Calculated properties

- intermetallic Mg₃PtGa₃ (C2/m, #12): r²SCAN DOS at the Fermi level 0.26 per eV per atom
- D011 nickel trialuminide: r²SCAN plasma energy ħω_p 5.0 eV, square root of the mean-square Fermi velocity 0.70 ×10⁶ m/s, spin-summed Fermi-level DOS 0.27 per eV per atom, electron–phonon coupling constant λ 0.32, transport electron-phonon coupling constant 0.32, median phonon energy weighted by α_tr²F(ω)/ω 24 meV
- Pm-3m HoTl(100) on I-42m Cu2CdSiTe4(001): r²SCAN+rVV10 shortest interatomic distance across the interface 2.75 Å, dipole-induced potential shift at the interface -1.12 eV
- In2MnZr2S6 (C2/m), (010) surface, 16.3 Å film: HSE06 (remark: not the ground state) E_vac − E_CBM 4.10 eV
- NiPdTe3 (Pm): r²SCAN nickel 3d density of states at the Fermi energy per eV per nickel atom 0.50, palladium 4d density of states at the Fermi energy per eV per palladium atom 0.33, tellurium 5s density of states at the Fermi energy per eV per tellurium atom 0.032, tellurium 5p density of states at the Fermi energy per eV per tellurium atom 0.45
- intermetallic VPdPt (Fmm2, #42): PBEsol ΔHf -0.46 eV per atom
- Ta₅Ge₃ (tantalum germanide) (I4/mcm, #140): PET-OMat (a learned potential that was trained on PBE), at its own relaxed structure and not DFT's mean atomic volume 16.8 Å3/atom
- cadmium(II) sulfide (P6₃mc, #186), holes: r²SCAN + spin-orbit coupling Seebeck coefficient at 600 K and a carrier concentration of 1e+18 cm⁻³ 678 uV/K, Seebeck coefficient at 600 K and a carrier concentration of 1e+19 cm⁻³ 480 uV/K, Seebeck coefficient at 600 K and a carrier concentration of 1e+20 cm⁻³ 287 uV/K, Seebeck coefficient at 600 K and a carrier concentration of 1e+21 cm⁻³ 123 uV/K
- L10 MnPd (P4/mmm), +0.5% biaxial strain in the (001) plane: LDA magnetic moment per atom 0.00 μB per atom
- ordered InAu₂Sb₀.₅As₀.₅ (I4/mmm, #139): PBEsol density ρ 11.71 g/cm³, average nearest-neighbor distance 2.745 Å, lattice parameter a 5.550 Å, c 11.17 Å, mean distance d_avg of the 6 nearest atoms from the As site 2.748 Å
- C10H10Br6CuN2 (P-1): r²SCAN+rVV10 mean atomic volume 14.8 Å3/atom
- wurtzite BeO (P63mc): r²SCAN elastic modulus c11 463 GPa, elastic modulus c12 126 GPa, elastic modulus c13 87.9 GPa, elastic modulus c33 502 GPa, elastic modulus c44 149 GPa [expt.: C11 = 470 GPa (bromellite), C12 = 126.5 GPa (single crystal, 300 K), C13 = 88.5 GPa (at room temperature, on a single crystal), C33 = 494 GPa (bromellite, 298 K), C44 = 147.7 GPa (bromellite, single crystal)]
- intermetallic ZnLa₂ (C2/c, #15), on the lattice of MgLa2: AM05 electronic DOS in a window of about ±0.2 eV centered on the Fermi energy 1.286 states/eV per atom
- CaCu6Ga6 (Immm): r²SCAN calcium 3d density of states at the Fermi energy per eV per calcium atom 0.49, copper 3d density of states at the Fermi energy per eV per copper atom 0.11, gallium 4s density of states at the Fermi energy per eV per gallium atom 0.054, gallium 4p density of states at the Fermi energy per eV per gallium atom 0.31
- intermetallic La₂Ru₂In₃ (P1̄, #2): r²SCAN elastic modulus c24 0.6 GPa, elastic modulus c25 -2.5 GPa, elastic modulus c26 19.2 GPa, elastic modulus c34 12.1 GPa, elastic modulus c35 -4.0 GPa, elastic modulus c36 5.9 GPa
- scheelite lutetium orthoniobate, niobium on the lutetium site (Nb_Lu), in the growth that favours it most: r²SCAN with HSE06 band edges (remark: further charges may be stable) E_f(q = +2, EF = E_VBM) -6.22 eV
- Y₂W₂O₉ (yttrium tungsten oxide) (P2₁/c, #14): r²SCAN elastic modulus c44 23.9 GPa, elastic modulus c55 85.9 GPa, elastic modulus c66 79.5 GPa, elastic modulus c15 -33.6 GPa, elastic modulus c25 -3.3 GPa, elastic modulus c35 24.6 GPa
- Nb2GaC (R3m): r²SCAN unscreened free-electron (Drude) plasma energy 4.69 eV, minimum Drude plasma frequency over polarization directions 2.35 eV, first (lowest) plasmon energy 19.55 eV, total solar absorptance of an opaque surface 47 %, T_lum (film thickness 10 nm) 23 %, hyperbolic spectral bandwidth Δ(ħω) 0.00 eV
- C₃₄H₂₈CoN₄O₁₀ (P1̄, #2): r²SCAN+rVV10 magnetisation μ0M 0.049 T
- emplectite BiCuS₂ (001)/hexagonal ZnS (101̄0) [4H polytype]: r²SCAN+rVV10 work of separation (WoS) 0.60 J/m^2, shortest interatomic distance across the interface 2.29 Å, dipole-induced potential shift at the interface -0.26 eV
- intermetallic TiVIr₆ (P4/mmm, #123): r²SCAN real relative permittivity (n² − k²) at 633 nm 7.6, ε2 at 633 nm 48
- t-zirconium oxide, interstitial copper atom (Cuᵢ): r²SCAN with HSE06 band edges (remark: further charges may be stable) full width at half maximum of the emission band at 300 K for electron capture at charge +2 0.71 eV
- CrNiRhPt (Pmmm): r²SCAN bulk modulus 212 GPa
- Rh (111) on top of Si₃N₄ (0001) (β-silicon nitride structure): r²SCAN+rVV10 interface spacing 1.79 Å
- Mo2Co (I4/mcm): r²SCAN mean atomic volume 13.8 Å3/atom
- Ca₇MnHf₆N₁₄ (calcium manganese hafnium nitride) (R3̄, #148): r²SCAN mean atomic volume 12.7 Å3/atom
- IrSb₂ (iridium antimonide) (P2₁/c, #14): r²SCAN mean atomic volume 22.4 Å3/atom
- ordered Mg₀.₂Zn₀.₈ (Cmcm, #63): r²SCAN λ at the reflectance dip 700 nm, reflectivity at the dip wavelength 81 %
- CaPtSn (Pnma), (101) surface, ending in Ca over Pt, Ca and Sn: r²SCAN surface energy σ 0.83 J/m^2
- La₅Cu₆O₄S₇ (Imma, #74): r²SCAN DOS at the Fermi level 0.23 per eV per atom
- CsTcF₅ (cesium technetium fluoride) (Imma, #74): r²SCAN mean atomic volume 20.0 Å3/atom
- intermetallic SrCaSn (Pnma, #62), interstitial hydrogen atom (Hᵢ), in the growth that favours it most: r²SCAN with HSE06 band edges (remark: further charges may be stable) E_f(q = +1, EF = E_VBM) 0.77 eV, E_f(q = -1, EF = E_VBM) 0.93 eV